Calculated properties

compound	symmetry	system	method	remark	result	expt.
CaGa3Al4	P4/mmm, tetragonal	-	r²SCAN	-	interband imaginary permittivity ε″ at 0.5 eV 31; interband imaginary permittivity ε″ at 0.75 eV 21; interband imaginary permittivity ε″ at 1 eV 28; interband imaginary permittivity ε″ at 1.25 eV 32; interband imaginary permittivity ε″ at 1.5 eV 42; interband imaginary permittivity ε″ at 2 eV 29	-
Rb2LaCeS4	P2/m	-	r2SCAN+rVV10 shifted to the HSE06 gap	-	refractive index along c* at a wavelength of 589 nm 1.97; index of refraction for b-polarized light (589 nm) 2.07; refractive index along the a axis at 589 nm 2.07	-
BaCuF4	Cmc21	-	r²SCAN	-	avg. Bader charge (Ba) 1.75 e; avg. Bader charge (Cu) 1.38 e; avg. Bader charge (F) -0.78 e	-
Ca2Fe7O11	C2/m	-	r2SCANh	-	ΔHf -2.04 eV per atom	-
K2SO4	Pnma	-	rev-vdW-DF2	without LO-TO splitting	highest Γ-point phonon frequency 1116 1/cm	highest zone-centre phonon = 1146 cm⁻¹ (powder, Raman)
chalcopyrite zinc silicon nitride	-	-	r²SCAN	-	effective longitudinal optical phonon frequency 94 meV	-
Mn2Rh2O7	Fd-3m, cubic	-	HSE	-	calculated spin-resolved band gap (one channel) 4.15 eV	-
LiCaAlF6	P-31c	-	r²SCAN	-	ΔHf -3.87 eV per atom	-
GeReSeS2	P21/c, monoclinic	-	vdW-DF-cx	-	ΔHf -0.39 eV per atom	-
Pd2AgAl8	C2/m, monoclinic	-	r²SCAN	-	second-order elastic constant C11 200 GPa; second-order elastic constant C12 79.8 GPa; second-order elastic constant C13 72.8 GPa; second-order elastic constant C22 153 GPa; second-order elastic constant C23 77.2 GPa; second-order elastic constant C33 204 GPa	-
TiTaBi	P4/nmm, tetragonal	-	r2SCAN+rVV10	-	second-order elastic constant C11 129 GPa; second-order elastic constant C12 56.2 GPa; second-order elastic constant C13 38.0 GPa; second-order elastic constant C33 69.8 GPa; second-order elastic constant C44 15.8 GPa; second-order elastic constant C66 45.8 GPa	-
amorphous In–Ge–Te–Se (14 at.% In, 29 at.% Ge, 17 at.% Te and 40 at.% Se)	-	-	r2SCAN+rVV10	a learned potential made the glass; this method failed its lab check; its conductivities tend to be low	harmonic (Allen-Feldman) thermal conductivity at 600 K 0.172 W/(m·K)	-
MoB-type tungsten monoboride	-	dilute C atom occupying a B lattice site (C(B))	r²SCAN	-	ΔH_sol at saturation 2.70 eV; ΔV on adding the solute -0.9 Å³ per solute atom	-
Cs2ZnVS4	Fddd, orthorhombic	-	r2SCAN+rVV10 shifted to the HSE06 gap	-	long-wavelength index of refraction 2.04; ε_inf 4.16; real refractive index (589 nm) 2.19; optical birefringence (λ → ∞) 0.202; birefringence at 589 nm 0.233; lowest photon energy with direct absorption coefficient α_dir ≥ 1 μm⁻¹ 2.20 eV	-
Au2HgSiSe3Te	Cm	-	GGA-PBEsol	-	mean atomic volume 25.2 Å3/atom	-
rhombohedral elemental antimony	-	-	r2SCAN+rVV10	-	phonon cut-off frequency ν_max 171 1/cm; DOS-weighted average phonon frequency ωav 102 1/cm; first-moment Debye temperature 196 K; largest frequency gap in the phonon band structure 12 1/cm; zero-point energy (ZPE) 19.0 meV per atom; cV(298 K) 0.200 J/(g K)	Debye temperature = 200 K (calorimetric, heat capacity Debye fit)